Computed values

triclinic MoZnO$_{4}$ / PBEsol / unit-cell edge length a: 6.971 angstrom / lattice parameter b: 8.310 angstrom / unit-cell parameter c: 9.722 angstrom / interaxial angle alpha: 96.49 deg / ∠(a, c): 107.18 deg / angle between the a and b axes: 101.89 deg
PbMg$_{2}$S$_{3}$ (P$\bar{3}$m1, trigonal) / r2SCAN / unit-cell edge length a: 3.827 angstrom / unit-cell parameter c: 9.660 angstrom / density ρ: 4.770 g/cm^3 / mean distance to the closest neighbouring atom: 2.682 angstrom
Al$_{5}$Ni$_{3}$PtCo (I4mm, tetragonal) / r2SCAN / unit-cell edge length a: 4.028 angstrom / unit-cell parameter c: 30.06 angstrom / density ρ: 7.697 g/cm^3 / mean distance to the closest neighbouring atom: 2.469 angstrom / shortest Al nearest-neighbour distance: 2.449 angstrom / longest Al–X distance (X = first-shell neighbor): 2.905 angstrom
Zn$_{2}$GeSiP$_{4}$ (I$\bar{4}$, tetragonal) / r2SCAN / unit-cell edge length a: 5.412 angstrom / unit-cell parameter c: 10.60 angstrom / density ρ: 3.803 g/cm^3 / mean distance to the closest neighbouring atom: 2.293 angstrom / average distance between Zn and its 4 nearest neighbours: 2.361 angstrom
Nb$_{2}$TaGe$_{6}$ (C222, orthorhombic), bismuth-on-germanium substitution (BiGe) (next to 5 Ge, 2 Nb and 3 Ta), Bi doping level: 16.7% / r2SCAN / unit-cell edge length a: 5.143 angstrom / lattice parameter b: 8.881 angstrom / unit-cell parameter c: 6.894 angstrom / average bond length at the dopant site (10 nearest neighbors): 2.924 angstrom / ΔV$_{atom}$/V$_{atom}$: 8.553 %
Cu2MgSiSe2Te2 (Fmm2) / HSE06 / unit-cell edge length a: 8.345 angstrom / lattice parameter b: 8.442 angstrom / unit-cell parameter c: 11.36 angstrom / density ρ: 4.919 g/cm^3 / mean distance to the closest neighbouring atom: 2.441 angstrom / average distance between Se and its 4 nearest neighbours: 2.470 angstrom
scheelite-type MoCaO$_{4}$ (I4$_{1}$/a, tetragonal), erbium-on-molybdenum substitution (ErMo), 1 of 8 replaced / PBEsol / unit-cell edge length a: 5.242 angstrom / unit-cell parameter c: 11.25 angstrom / average bond length at the dopant site (4 nearest neighbors): 2.042 angstrom / ΔV$_{atom}$/V$_{atom}$: 0.940 %
ordered Hf$_{0.6}$Ti$_{0.4}$N (I4/mmm, tetragonal) / r2SCAN / unit-cell edge length a: 3.131 angstrom / unit-cell parameter c: 22.21 angstrom
Mg2LaSi2 (P4/mmm) / r2SCAN / unit-cell edge length a: 4.319 angstrom / unit-cell parameter c: 5.821 angstrom / density ρ: 3.727 g/cm^3 / mean distance to the closest neighbouring atom: 2.692 angstrom
CaF$_{2}$ (Fm$\bar{3}$m, cubic) / PBEsol / unit-cell edge length a: 5.415 angstrom; vs measured: a = 5.46 Å (cubic)
In8Te3Se4S (Pm), Bi substituting for Te (site 1 of 3), 1 in 6 / r2SCAN+D3(BJ) / unit-cell edge length a: 7.175 angstrom / lattice parameter b: 4.075 angstrom / unit-cell parameter c: 17.32 angstrom / ΔV$_{atom}$/V$_{atom}$: -0.254 %
H$_{2}$V$_{2}$O$_{5}$ (C2/m, monoclinic), -1.2% isotropic strain within the (001) plane / r2SCAN / unit-cell edge length a: 11.84 angstrom / lattice parameter b: 2.842 angstrom / unit-cell parameter c: 4.868 angstrom / density ρ: 3.743 g/cm^3 / mean distance to the closest neighbouring atom: 1.379 angstrom / shortest O nearest-neighbour distance: 1.014 angstrom; vs measured: H2V2O5 (C2/m): a = 12.208, b = 2.997, c = 4.84 Å (nanostructure, powder X-ray diffraction, on the paper's own axes)